DFT (r2SCAN) predicts that NbNiRu (space group Amm2, #38) has a magnetization of 0.045 T and a spin polarization of the density of states at the Fermi level of -3 %. DFT (r2SCAN) gives RbK2CrH6 (space group Fm-3m, #225) an atomic volume of 16.3 Å^3/atom. r²SCAN+SOC gives Hf3ScTi4P4 (space group I4mm, #107) an atomic volume of 16.1 Å^3/atom. DFT (PBEsol) gives YTh3N5 (space group Cmcm, #63) an atomic volume of 16.2 Å^3/atom. AM05 gives KLiNb2O6 (space group R3m, #160) a ⟨ε_∞⟩ of 5.164, a direction-averaged n(0) of 2.272 and a birefringence n_∥ − n_⊥ relative to the optic axis of -0.146. In the lab, HfGeO4 (I41/a) shows a volume of 10.34 Å³/atom (diffraction). SevenNet-0 (machine-learned potential) gives HfGeO4 (space group Pc, #7) an atomic volume of 10.7 Å^3/atom. GW (G₀W₀@HSE06) predicts that Bi3AsS6 (space group R3m) has a theoretical band gap of 0.85 eV. DFT (r2SCAN) gives Mg3Ag2 (space group I4/mmm, #139) a net spin moment of 0.00 μB/atom. MS-B86bl predicts that GaSeF (space group Pnnm, #58) (remark: doubtful) has a harmonic average of the effective mass of holes over crystal directions of 0.704 m0. r²SCAN+rVV10 predicts that Mn3Cu4Ge2 (10-10) (space group P-62m, #189) (6.0 Å thick film) has a work function of 4.53 eV. DFT (r2SCAN) predicts that La2Ni3CuSb4 (space group P-4m2) has a modulus of the copper nuclear quadrupole coupling e²Qq/h of 4.32 MHz and a highest nuclear quadrupole resonance frequency of copper of 2.16 MHz. r²SCAN+rVV10 predicts that F-43m BeTe(110) on F-43m InP(110) has a work of separation W_sep of 1.45 J/m^2, a shortest nearest-neighbour distance across the interface of 2.13 angstrom and an interface dipole (ID) of 0.0523 eV. DFT (r2SCAN) gives Cu4FeGe2S7 (space group C2, #5) a mean onsite force constant of the copper atoms of 68 N/m, a mean onsite force constant of the iron atoms of 130 N/m, a mean onsite force constant of the germanium atoms of 218 N/m and a mean onsite force constant of the sulfur atoms of 156 N/m. Boltzmann equation in r²SCAN gives Ba2Zr7O16 (space group R-3, #148) a ratio of coherence conductivity κ_c to total lattice thermal conductivity κ_L at 300 K (BTE with the r2SCAN functional) of 14.00 %, a max-to-min anisotropy ratio of the phonon thermal conductivity at 300 K from r²SCAN BTE calculations of 1.33, a minimum over directions of the r2SCAN lattice thermal conductivity (LTC) at 300 K of 4.50 W m-1 K-1, an average phonon linewidth-to-frequency ratio at 300 K from the Boltzmann transport equation with r2SCAN of 2.60 % and a directionally averaged lattice thermal conductivity κ_L at 300 K from the r2SCAN phonon BTE of 4.95 W m-1 K-1. DFT (PBEsol) predicts that AgAu4SbSn2 (space group Pmm2, #25) has a ΔE_f of 0.01 eV/atom. HSE06 with spin–orbit coupling gives conduction electrons in K2Au2P2Se6 (space group C2/m, #12) a largest ratio of power factor to scattering time at 300 K of 5.8 ×10¹⁰ W/(m K² s), a largest ratio of power factor to scattering time at 600 K of 17 ×10¹⁰ W/(m K² s) and a largest ratio of power factor to scattering time at 900 K of 31 ×10¹⁰ W/(m K² s).